Experimental results

## As4Pb9S15 (R3m, hexagonal axes, Z = 3, diffraction)
Lab-measured results
volume of the conventional unit cell: 2132 Å³, or 25.38 Å³ per atom

## Na3V(PO3)3N (cubic, P213, 68 atoms per cell)
Lab-measured results
volume of the conventional unit cell: 841.2 Å³, or 12.37 Å³ per atom